Computed values

Calculations on Al4Te2SeS (P3m1) ((0001) plane strained biaxially by +1.5%) with PBE+D3(BJ) yield a lowest optical phonon at the zone centre (negative if imaginary) of 21.18 cm⁻¹.

Calculations on Cs2GeCl6 (Fm-3m) with PBEsol yield a lowest optical phonon at the zone centre (negative if imaginary) of 50.03 cm⁻¹, a mean lattice thermal conductivity at 300 K of 0.526 W/(m K) and a mean lattice thermal conductivity at 300 K with a single isotope of each element of 0.530 W/(m K).

Calculations on CdCl2 (R-3m) (uniaxial [11-20] strain of +2.4%) with PBE+D3(BJ) yield a lowest optical phonon at the zone centre (negative if imaginary) of 124.1 cm⁻¹, a mean lattice thermal conductivity at 300 K of 2.097 W/(m K), a lattice thermal conductivity across the c axis at 300 K of 2.726 W/(m K), a lattice thermal conductivity along the c axis at 300 K of 0.839 W/(m K) and a mean lattice thermal conductivity at 300 K with a single isotope of each element of 2.110 W/(m K).

With EAM (force field), we obtain for AgZr2 (I4/mmm) ((001) plane strained biaxially by -0.75%) (remark: doubtful: it relaxed to a cell whose proportions differ from the given one's by over 8%) a lowest optical phonon at the zone centre (negative if imaginary) of 141.2 cm⁻¹.

With PET-OMat-S (machine-learned potential), we obtain for layered RhLiO2 (R-3m) ([11-20] axis strained by +1.6%, remaining dimensions unchanged) a lowest optical phonon at the zone centre (negative if imaginary) of 105.3 cm⁻¹.

With SevenNet-l3i5 (machine-learned potential), we obtain for Co2IrTa (P4/mmm) a lowest optical phonon at the zone centre (negative if imaginary) of 55.90 cm⁻¹.

Calculations on V2Mo (Fd-3m) with r2SCAN yield a lowest optical phonon at the zone centre (negative if imaginary) of 187.2 cm⁻¹, an electron-phonon coupling constant λ of 0.371 and an electrons' mean free path at 300 K of 7.394 nm.

With PBEsol, we obtain for rock-salt PbSe (uniaxial [001] strain of +4.5%) a lowest optical phonon at the zone centre (negative if imaginary) of -50.53 cm⁻¹.

Calculations on TiTaGe2Si2 (F222) with r2SCAN yield a lowest optical phonon at the zone centre (negative if imaginary) of 125.9 cm⁻¹.

With PBEsol, we obtain for Cu6RhPt (P-6m2) a lowest optical phonon at the zone centre (negative if imaginary) of 70.62 cm⁻¹, a resistivity from phonons at 300 K (in the basal plane) of 8.712 μΩ cm, a resistivity from phonons at 300 K (along c) of 10.08 μΩ cm, an electron-phonon coupling constant λ of 0.158 and an electrons' mean free path at 300 K of 13.62 nm.

Calculations on cristobalite-type BAsO4 (I-4) with PBEsol yield a lowest optical phonon at the zone centre (negative if imaginary) of 205.5 cm⁻¹.

Calculations on a sheet of SnS2 with PBE yield a lowest optical phonon at the zone centre (negative if imaginary) of 188.3 cm⁻¹.

With r2SCAN, we obtain for AlMoTaTi (P4mm) a lowest optical phonon at the zone centre (negative if imaginary) of 136.6 cm⁻¹, a resistivity from phonons at 300 K (in the basal plane) of 35.61 μΩ cm, a resistivity from phonons at 300 K (along c) of 36.30 μΩ cm, an electron-phonon coupling constant λ of 0.306 and an electrons' mean free path at 300 K of 6.985 nm.

With PBE, we obtain for Nb2CN (P4/mmm) a lowest optical phonon at the zone centre (negative if imaginary) of 154.2 cm⁻¹.

With MACE-MPA-0 (machine-learned potential), we obtain for AgMo (Pmma) a lowest optical phonon at the zone centre (negative if imaginary) of -51.31 cm⁻¹.

Calculations on Pt2Si (I4/mmm) with RPBE yield a lowest optical phonon at the zone centre (negative if imaginary) of 125.4 cm⁻¹.

Calculations on CrB-type VB (Cmcm) with r2SCAN yield a lowest optical phonon at the zone centre (negative if imaginary) of 286.7 cm⁻¹.

With r2SCAN, we obtain for HfTiC2 (P4/mmm) a lowest optical phonon at the zone centre (negative if imaginary) of 220.1 cm⁻¹, a resistivity from phonons at 300 K (in the basal plane) of 18.96 μΩ cm, a resistivity from phonons at 300 K (along c) of 17.50 μΩ cm, an electron-phonon coupling constant λ of 0.243 and an electrons' mean free path at 300 K of 16.45 nm.

Calculations on NbMo3N4 (P-6m2) with PBEsol yield a lowest optical phonon at the zone centre (negative if imaginary) of 132.4 cm⁻¹.

With PBE, we obtain for Al2AuCo (Fm-3m) a lowest optical phonon at the zone centre (negative if imaginary) of 104.8 cm⁻¹.

Calculations on Cd2SSe (P-4m2) with PBEsol yield a lowest optical phonon at the zone centre (negative if imaginary) of 48.16 cm⁻¹, a mean lattice thermal conductivity at 300 K of 9.284 W/(m K), a lattice thermal conductivity across the c axis at 300 K of 9.420 W/(m K), a lattice thermal conductivity along the c axis at 300 K of 9.013 W/(m K) and a mean lattice thermal conductivity at 300 K with a single isotope of each element of 9.576 W/(m K).

Calculations on B2 ZnY (uniaxial [001] strain of -3%) with MACE-MPA-0 (machine-learned potential) yield a lowest optical phonon at the zone centre (negative if imaginary) of 132.4 cm⁻¹.

With PBEsol, we obtain for Al2InP2Sb (I-4m2) a lowest optical phonon at the zone centre (negative if imaginary) of 66.46 cm⁻¹, a mean lattice thermal conductivity at 300 K of 23.78 W/(m K), a lattice thermal conductivity across the c axis at 300 K of 27.69 W/(m K) and a mean lattice thermal conductivity at 300 K with a single isotope of each element of 24.03 W/(m K).

With MEAM (force field), we obtain for rock-salt TiN (Fm-3m) (+1.6% uniaxial strain along [111]) a lowest optical phonon at the zone centre (negative if imaginary) of 537.4 cm⁻¹.

Calculations on Ge2SiN4 (Cc) (uniaxial [010] strain of -1%) with r2SCAN yield a lowest optical phonon at the zone centre (negative if imaginary) of 172.2 cm⁻¹, a mean electronic relative permittivity of 4.947 and a long-wavelength refractive index (mean over directions) of 2.224.

With SevenNet-0 (machine-learned potential), we obtain for PbSr3F8 (Pm-3m) a lowest optical phonon at the zone centre (negative if imaginary) of 79.65 cm⁻¹.

Calculations on NbVC (P3m1) with PET-OMat-S (machine-learned potential) yield a lowest optical phonon at the zone centre (negative if imaginary) of 183.9 cm⁻¹.

Calculations on hexagonal diamond Si (P63/mmc) with PBEsol yield a lowest optical phonon at the zone centre (negative if imaginary) of 94.28 cm⁻¹, a mean lattice thermal conductivity at 300 K of 100.2 W/(m K), a lattice thermal conductivity across the c axis at 300 K of 106.4 W/(m K), a lattice thermal conductivity along the c axis at 300 K of 87.80 W/(m K) and a mean lattice thermal conductivity at 300 K with a single isotope of each element of 105.1 W/(m K). As measured, Si (Fd-3m) has a thermal conductivity of 150 W/(m K) (bulk). As measured, Si (diamond, Fd-3m) has a thermal conductivity of 1.5 W/(cm K).

Calculations on B1 BaS ((001)-plane biaxial strain: +2.4%, cell clamped out of plane) with PET-OMat-S+D3(BJ) (machine-learned potential) yield a lowest optical phonon at the zone centre (negative if imaginary) of 118.6 cm⁻¹.

Calculations on GaBP2 (P-4m2) with PET-OMat-S (machine-learned potential) yield a lowest optical phonon at the zone centre (negative if imaginary) of 171.9 cm⁻¹, a mean lattice thermal conductivity at 300 K of 70.54 W/(m K), a lattice thermal conductivity across the c axis at 300 K of 77.25 W/(m K), a lattice thermal conductivity along the c axis at 300 K of 57.12 W/(m K) and a mean lattice thermal conductivity at 300 K with a single isotope of each element of 76.84 W/(m K).

Calculations on NbTiN2 (P-6m2) with PET-OMat-S (machine-learned potential) yield a lowest optical phonon at the zone centre (negative if imaginary) of 221.6 cm⁻¹.

Calculations on AlGaN2 (P3m1) ([11-20] axis strained by +2%, remaining dimensions unchanged) with PBEsol yield a lowest optical phonon at the zone centre (negative if imaginary) of 182.1 cm⁻¹, a mean electronic relative permittivity of 5.195 and a long-wavelength refractive index (mean over directions) of 2.279. In experiments on Al0.5Ga0.5N (alloy, P63mc), the electronic permittivity is 4.4 (film, in the basal plane, infrared ellipsometry).